Computed values

[r2SCAN] Pt3In2Si (Cmcm, No. 63): interband contribution to ε_2 at 3 eV = 11, interband contribution to ε_2 at 5 eV = 9.0
[r2SCAN] BaP4O11 (P21/c, No. 14): m_e* = 0.61 m_0
[r2SCAN] Ni2VS4 (Imma, No. 74): shortest Ni–S bond length = 2.16 Å, shortest V–S bond length = 2.37 Å
[r2SCAN+rVV10] FrYbCuS3 (Cmcm): net magnetic moment μ = 0.00 μ_B/atom
[LDA] w-InN: elastic modulus C33 = 238 GPa, elastic modulus C44 = 50.2 GPa, elastic modulus C66 = 56.9 GPa [experiment: InN (P63mc): C33 = 265 GPa (film, grazing-incidence inelastic x-ray scattering), C44 = 55 GPa (film, grazing-incidence inelastic x-ray scattering), C66 = 58 GPa (film, grazing-incidence inelastic x-ray scattering)]
[r2SCAN+rVV10 shifted to the HSE06 gap] C14H12MnN2O6 (P21/c, No. 14): refractive index extrapolated to infinite wavelength = 1.84, ε_∞ = 3.40, refractive index n (λ = 589 nm) = 1.96, long-wavelength birefringence = 0.618, birefringence at 589 nm = 0.808, direct absorption onset at α = 1 μm⁻¹ = 2.58 eV
[r2SCAN+rVV10] melt-quenched amorphous Al-Ti-O (cation ratio Al:Ti = 79:21) (remark: a learned potential made the glass; this method failed its lab check; its conductivities tend to be low): κ at room temperature in the Allen-Feldman model = 1.45 W/(m K), thermal diffusivity coefficient at room temperature = 0.570 mm²/s
[vdW-DF3-opt2] Be3Al2Si6O18 (P6/mcc, No. 192): compression modulus = 175 GPa [experiment: bulk modulus = 176.57 GPa (beryl, single crystal, 298 K, adiabatic, sample of density 2.724 g/cm3, Hill average from single-crystal elastic constants, ultrasonic pulse)]
[r2SCAN+rVV10] C6H7ClN2O3 (P21/c, No. 14): number of electrons in occupied 2p states per N atom = 2.6, nitrogen 2p band centre (filled states only, valence band top at zero) = -7.20 eV, number of electrons in occupied 3p states per Cl atom = 5.7, chlorine 3p band centre (filled states only, valence band top at zero) = -0.33 eV
[r2SCAN] Np2AsN2 (P-3m1): N(E_F) with SOC = 0.52 per eV per atom
[r2SCAN] PdAgAu2Sn6 (P21/c, No. 14): DOS(E_F) = 0.39 per eV per atom
[r2SCAN+rVV10] MnGeS3 (P21): ΔE_f = -0.66 eV/atom
[HSE06] Ti5Si3O (P63/mcm, No. 193), zirconium substitutional on titanium (8-fold site), dopant: Zr, 5%: density of states within about 0.4 eV of the Fermi energy = 0.370 states/eV per atom
[r2SCAN] BaCuScS3 (Cmcm): sulfur 3p band centre (filled states only, valence band top at zero) = -3.14 eV
[r2SCAN] Sr3Rh3Zn (Cmcm, No. 63): free-carrier plasma energy without interband screening = 2.48 eV, minimum unscreened plasma energy over polarizations = 1.75 eV, lowest bulk plasmon energy = 6.61 eV, plasmonic quality factor −ε_1/ε_2 at 633 nm = 0.06, solar absorptivity of the opaque material = 48 %, visible light transmittance of a 10 nm film = 29 %
[r2SCAN] ScMnPd6 (P4/mmm, No. 123): number of electrons in occupied 3d states per Sc atom = 1.7, normalized first moment of the occupied Sc 3d projected density of states about E_F = -2.66 eV, number of electrons in occupied 3d states per Mn atom = 5.4, normalized first moment of the occupied Mn 3d projected density of states about E_F = -3.01 eV, number of electrons in occupied 4d states per Pd atom = 9.4, normalized first moment of the occupied Pd 4d projected density of states about E_F = -2.71 eV
[r2SCAN] MnCu2 (I4/mmm), (110) surface: surface energy σ = 1.60 J/m2
[r2SCAN+SOC] Pb4CaTe5 (I4/mmm): ΔE_f = -0.71 eV/atom
[MPB, on r2SCAN with the gap of HSE06] Ba3GeO4 (Pnma): shortest wavelength with anomalous dispersion in a waveguide = 860 nm
[HSE06] Mo (P6/mmm, No. 191): density of states within about 0.2 eV of the Fermi energy = 1.223 states/eV per atom, mean Fermi velocity ⟨v_F⟩ = 3.793 10⁵ m/s
[r2SCAN] Rb5Zr4F21 (P21, No. 4): average volume per atom = 16.7 Å3/atom [experiment: volume = 16.77 Å³/atom (diffraction)]
[r2SCAN] Sr2Cu2Al3 (C2/m, No. 12): DOS(E_F) = 0.38 per eV per atom
[BEEF-vdW] HfZrB2 (Amm2, No. 38): density of states within about 0.4 eV of the Fermi energy = 0.600 states/eV per atom, enthalpy of mixing ΔH_mix from the Cmcm end members HfB and ZrB = 3.181 meV/atom
[r2SCAN+rVV10] amorphous Ge23Sb20S38Te19 (remark: a learned potential made the glass): average Z*(Ge) = 2.38 e, average Z*(S) = -2.10 e, average Z*(Sb) = 2.75 e, average Z*(Te) = -1.57 e